Computed values

Q: What does GGA-PBEsol give for ringwoodite (Mg<sub>2</sub>SiO<sub>4</sub>)?
A: The minimum optical phonon frequency ω<sub>min</sub> at the Γ point (imaginary modes negative) is 201.9 cm-1, the lattice thermal conductivity (κ<sub>xx</sub> + κ<sub>yy</sub> + κ<sub>zz</sub>)/3 at room temperature is 31.39 W/(m·K) and the isotopically pure lattice thermal conductivity κ<sub>pure</sub> at room temperature, averaged over x, y and z is 32.31 W/(m·K).
Measurements on Mg2SiO4 (forsterite, Pnma) find a thermal conductivity of 3 W/(m K) (ceramic, 298 K).

Task: estimate the GGA-PBE result for CsBaBi in F-43m.
Answer: formation energy -0.6 eV per atom

Task: estimate the r²SCAN result for Ce<sub>2</sub>MnN<sub>3</sub> in Immm, No. 71.
Answer: formation energy -1.5 eV per atom
When it is measured, the formation enthalpy is -928 kJ/mol (oxide-melt drop solution calorimetry).

Q: What does r²SCAN give for CoMn<sub>2</sub>TaO<sub>6</sub> in Ibca, No. 73?
A: The theoretical density is 6.55 g/cm3, the energy relative to competing phases is 67 meV atom⁻¹ and the E<sub>coh</sub> per atom is 5.82 eV per atom.

Q: What does HSE06 give for tetragonal Sr<sub>2</sub>NiMoO<sub>6</sub> (+3% strain applied along the [100] axis)?
A: The theoretical bandgap is 3.0 eV.
Experiment gives Sr2NiMoO6 (I4/m) a band gap of 2.1 eV (nanostructure, optical absorption).

Task: estimate the GGA-PBE result for Er<sub>2</sub>WOs<sub>3</sub> in P6<sub>3</sub>/mmc, No. 194.
Answer: bulk modulus K 206 GPa

Task: estimate the r²SCAN result for TmMn6GaGe5 in I-4m2.
Answer: theoretical density 7.44 g/cm3, energy relative to competing phases 89 meV atom⁻¹ and electronic density of states at the Fermi level N(E<sub>F</sub>) 0.44 per eV per atom

Q: What does r²SCAN give for MoSi2-type Zr<sub>2</sub>Pd?
A: The V/N is 20 Å3/atom.
In experiments on Zr2Pd (I4/mmm), the volume is 19.87 Å³/atom (diffraction).

Q: What does r2SCAN+D3(BJ) give for an isolated sheet of GaTe in R3m, No. 160 (4-layer) (remark: doubtful: it includes the strain energy of another functional's geometry)?
A: The cleavage energy E<sub>cl</sub> is 0.2 J/m².

Task: estimate the vdW-DF-cx result for an isolated sheet of TiSSe (parallel bilayer, Se-on-S stacking).
Answer: DOS within ~0.2 eV of E<sub>F</sub> 0.246 states/eV per atom and bilayer binding energy 0.262 J/m²

Q: What does GGA-PBEsol give for LiYS<sub>2</sub> in R-3m, No. 166?
A: The m<sub>h</sub>* (harmonic average over directions) is 0.856 m0, the arithmetic mean of the Voigt and Reuss shear moduli is 32.71 GPa, the isotropic Young's modulus in the Voigt–Reuss–Hill (VRH) scheme is 81.28 GPa, the C<sub>11</sub> is 120.1 GPa and the C<sub>12</sub> is 33.07 GPa.

Q: What does PET-OMat-S (machine-learned potential) give for CsGeBrCl<sub>2</sub> in Cm, No. 8?
A: The V/N is 36 Å3/atom.